Ba12CaAg5 (Immm) by DFT-r2SCAN => energy above hull 19 meV/atom, cohesive energy 2.41 eV/atom, density 4.30 g/cm³
Mg2Rh3In (Cmmm, No. 65) by DFT-r2SCAN => plasma frequency 5.85 eV, rms Fermi velocity 7.31 ×10⁵ m/s, resistivity times mean free path 10.8 ×10⁻¹⁶ Ω m², lowest plasma frequency 5.63 eV, highest plasma frequency 6.00 eV, resistivity times mean free path along best axis 9.80 ×10⁻¹⁶ Ω m²
Sr4Pd5P5 (Cmcm, No. 63) by DFT-r2SCAN => elastic constant (C44) 40.2 GPa, elastic constant (C55) 39.7 GPa, elastic constant (C66) 49.9 GPa
KNaSi2O5 (P21/c, No. 14) by DFT-r2SCAN => energy above hull 0.0 meV/atom, cohesive energy 5.57 eV/atom, density 2.70 g/cm³
Ti3Zn7 (C2/m) by DFT-r2SCAN => shear modulus 51.6 GPa, Young's modulus 134 GPa, Poisson ratio 0.30, density 6.79 g/cm³, hydrostatic bulk modulus 109 GPa, universal anisotropy index 2.1
Ga2AlAsTe3 (Cm, No. 8) by G₀W₀@r²SCAN => calculated band gap by G0W0 1.13 eV
La2Au3Zn4In (P-4m2, No. 115) by DFT-r2SCAN => states at Fermi level with spin-orbit coupling 0.61 per eV per atom
PrFeGe3 (I4mm) by DFT-r2SCAN => volume 18.9 Å³ per atom
Ba3NF3 (P21/m, No. 11) by DFT-r2SCAN => electron Frohlich coupling 4.48, electron polaron binding 189 meV, hole Frohlich coupling 10.3, mean longitudinal polar phonon 40 meV
CdSnSbP (Cc, No. 9), Ni_Sn center, in the growth that favours it most by r²SCAN+rVV10 with HSE06 band edges => formation energy with Fermi level in mid gap 1.98 eV
SiSSe (P21/c, No. 14), 2D form, 1 layer by r²SCAN+D3(BJ) => cleavage energy 0.22 J/m²
ZrPtS4 (C2/m) by HSE06+D3 => density 5.333 g/cm³, mean distance to the nearest neighbour 2.433 Å, lattice constant a 12.10 Å, lattice constant b 13.96 Å, lattice constant c 8.573 Å, β of the conventional cell 134.5 °
ZrFe4Ni (F-43m, No. 216) by DFT-r2SCAN => magnetisation 1.40 T, spin polarisation at Fermi level -78 %
Y2Ag2GeSi (P-6m2, No. 187) by DFT-r2SCAN => states at the Fermi level per eV per atom of its element (Y 4d) 0.46, states at the Fermi level per eV per atom of its element (Ag 4d) 0.048, states at the Fermi level per eV per atom of its element (Ge 4s) 0.007, states at the Fermi level per eV per atom of its element (Ge 4p) 0.11, states at the Fermi level per eV per atom of its element (Si 3p) 0.11
YSb contact on InGaAs2(110) by r²SCAN with HSE06 band edges (remark: this method failed a lab check: a barrier's change between two contacts on one III–V crystal; this method failed a lab check: a barrier's change between two nitrides or other such compounds on Si or Ge) => electron barrier -0.17 eV, hole barrier 0.69 eV
Te2Se (Pnnm, No. 58) by r²SCAN+rVV10 => electrons per atom (filled shells, Te 5s) 1.9, band centre from the valence band top (filled shells, Te 5s) -11.63 eV, electrons per atom (filled shells, Te 5p) 3.9, band centre from the valence band top (filled shells, Te 5p) -3.34 eV, electrons per atom (filled shells, Se 4p) 4.2, band centre from the valence band top (filled shells, Se 4p) -3.76 eV
Li3V5O8 (R-3m) by DFT-HSE06 => calculated band gap 0.54 eV
sodium orthoniobate (C2/m, No. 12) by DFT-r2SCAN => energy of formation -2.44 eV per atom
MnNi3Al4 (P4/mmm) by DFT-r2SCAN => unscreened plasma energy of free electrons 5.02 eV, least unscreened plasma energy over polarisations 4.55 eV, lowest plasmon 18.27 eV, plasmonic quality −ε1/ε2 at 633 nm 0.16, sunlight absorbed by an opaque piece 39 %, daylight through a 10 nm film 39 %
4H-germanium (P63/mmc, No. 194) by DFT-r2SCAN => mean linear thermal expansion (1000 K) 7.3 ppm/K, mean linear thermal expansion (1300 K) 7.4 ppm/K
Ba3SrBiO6 (R-3), (01-12) surface, ending in half a plane of Ba2Sr2 over O by DFT-r2SCAN => outer atoms move out from slab middle (Ba) -0.30 Å, outer atoms move out from slab middle (Sr) 0.38 Å
Sr2YOsO6 (P21/c), (10-1) surface, ending in O over O and O by DFT-r2SCAN => moment within spheres of topmost atoms (Os) 1.15 μB
wurtzite zinc oxide, Al–vacancy pair moving on the Zn sublattice, charge state -1 by DFT-HSE06 (remark: this method missed its lab check) => migration barrier (within the (0 0 1) plane) 1.90 eV
SrIn2SnO6 (R-3, No. 148) by DFT-r2SCAN => energy of formation -2.10 eV per atom
CrNiPt (Imm2) by DFT-r2SCAN => states at the Fermi level per eV per atom of its element (Cr 3d) 0.89, states at the Fermi level per eV per atom of its element (Ni 3d) 1.11, states at the Fermi level per eV per atom of its element (Pt 5d) 0.47
Zr6FeTe2 (11-20) surface (P-62m, No. 189), Zr termination above 2 Zr and FeTe2 by DFT-r2SCAN => work function 3.40 eV
Ga6O (R-3m, No. 166) by DFT-HSE06 => energy of formation -0.34 eV per atom
Sc4Mg3 (I4/mmm, No. 139) by DFT-r2SCAN => bulk modulus 50 GPa
Ti8TaNb2 (C2/m, No. 12) by DFT-r2SCAN => mean Bader charge (Ti) 0.58 e, mean Bader charge (Ta) -1.96 e, mean Bader charge (Nb) -1.35 e
CsNaS (P4/nmm, No. 129) by r²SCAN+D3(BJ) => volume 29.6 Å³ per atom [lab value: volume 30.43 Å³/atom (diffraction)]
TiRuAuPt (Pmmm, No. 47) by MACE-MPA-0 (machine-learned potential) => lowest optical phonon at the zone centre (negative if imaginary) 95.43 cm⁻¹
Sc5Se4 (R-3m, No. 166) by DFT-PBEsol => bulk modulus 82 GPa